Calculated properties

We ran PBE0 on Li substituting for Cu in Cu2ZnSnSe4 (space group I-42m) (1 in 10) and found that its calculated largest Eg near the Fermi energy is 1.433 eV and its calculated energy gap between occupied and unoccupied states is 1.433 eV. In the lab, undoped Cu2ZnSnSe4 (I-4) shows a band gap of 1.0 eV.

We ran DD-RSH-CAM on N substituting for O (NO) in MgHOF (space group Pnma, orthorhombic) (1 in 8) and found that its calculated largest Eg near the Fermi energy is 6.566 eV, its calculated energy gap between occupied and unoccupied states is 6.566 eV, its total spin moment per cell is 1 Bohr magnetons and its max. atomic spin moment ms is 0.612 Bohr magnetons.

When Mg2V2O7 (space group C2/m, monoclinic) is calculated with DD-RSH-CAM, the calculated largest Eg near the Fermi energy is 5.843 eV and the calculated energy gap between occupied and unoccupied states is 5.843 eV.

When Cl substituting for O (5-fold site) in LaTiNO2 (space group I212121) (25% Cl) is calculated with DFT-PBEsol (remark: doubtful: the moment doesn't fit the electron count, so bands are partly filled on this k-mesh), the calculated largest Eg near the Fermi energy is 1.161 eV and the calculated energy gap between occupied and unoccupied states is 0.000 eV.

We ran DFT-HSE06 on BaLa2SnO6 (space group P2_1/c, monoclinic) and found that its calculated largest Eg near the Fermi energy is 5.085 eV and its calculated energy gap between occupied and unoccupied states is 5.085 eV.

We ran DFT-HSE06 on C substituting for Zn (CZn) (site 2 of 4) in 8H-ZnS (1 in 24) and found that its calculated largest Eg near the Fermi energy is 1.788 eV and its calculated energy gap between occupied and unoccupied states is 1.788 eV. Measurements on undoped ZnS (8H, P63mc) find a band gap of 3.83 eV.

When Se substituting for Br (SeBr) (2-fold site) in RbLaTl2Br6 (space group R3, rhombohedral) (16.7% Se) is calculated with DFT-HSE06, the calculated largest Eg near the Fermi energy is 2.687 eV, the calculated energy gap between occupied and unoccupied states is 0.926 eV, the total spin moment per cell is 1 Bohr magnetons and the max. atomic spin moment ms is 0.439 Bohr magnetons.

We ran DD-RSH-CAM on a neutral O vacancy (next to 3 Ca and 3 V) in Ca2VO3 (space group C2/m) (48-atom cell) and found that its calculated largest Eg near the Fermi energy is 3.076 eV, its calculated energy gap between occupied and unoccupied states is 3.076 eV, its total spin moment per cell is 0.000 Bohr magnetons and its max. atomic spin moment ms is 2.451 Bohr magnetons.

We ran DFT-PBEsol on Se substituting for O (SeO) (3-fold site) in Ca4Al6O13 (space group I-43m, cubic) (1 in 26) and found that its calculated largest Eg near the Fermi energy is 3.302 eV and its calculated energy gap between occupied and unoccupied states is 3.302 eV.

We ran r²SCAN0 on Ti substituting for Se (TiSe) in β-InSe (1 in 16) and found that its calculated largest Eg near the Fermi energy is 1.299 eV and its calculated energy gap between occupied and unoccupied states is 1.299 eV. In the lab, undoped InSe (P63/mmc) shows a band gap of 1.28 eV.

When Sb substituting for Se (SbSe) (3-fold site) in Se2Cl (space group C2/m, monoclinic) (1 in 24) is calculated with DFT (LDA), the calculated largest Eg near the Fermi energy is 0.289 eV and the calculated energy gap between occupied and unoccupied states is 0.000 eV.

When O substituting for F in NaSrGaF6 (space group P312) (5.56% O) is calculated with DFT-PBEsol (remark: doubtful), the calculated largest Eg near the Fermi energy is 4.012 eV.

When double perovskite Ca2MnWO6 is calculated with r²SCAN0 (remark: not the ground state), the calculated largest Eg near the Fermi energy is 3.492 eV, the calculated energy gap between occupied and unoccupied states is 3.492 eV and the max. atomic spin moment ms is 4.415 Bohr magnetons. Measurements on it find an ordered moment of 4.91 μB (for Mn, 1.9 K, neutron powder diffraction).

We ran DSH on Pb substituting for Na (PbNa) in juangodoyite Na2CuC2O6 (1 in 8) (remark: doubtful) and found that its calculated largest Eg near the Fermi energy is 4.345 eV.

When Ag substituting for Cu (Ag_{Cu}) (site 2 of 2) in Cu3VS2Te2 (space group Cmm2, orthorhombic) (1 in 12) is calculated with RS-DDH, the calculated largest Eg near the Fermi energy is 1.244 eV and the calculated energy gap between occupied and unoccupied states is 1.244 eV.

When neutral Si on the C site (SiC) in RbLaSiC4N8 (space group I-4, tetragonal) (30-atom cell) is calculated with DFT (LDA), the calculated largest Eg near the Fermi energy is 2.954 eV and the calculated energy gap between occupied and unoccupied states is 2.954 eV.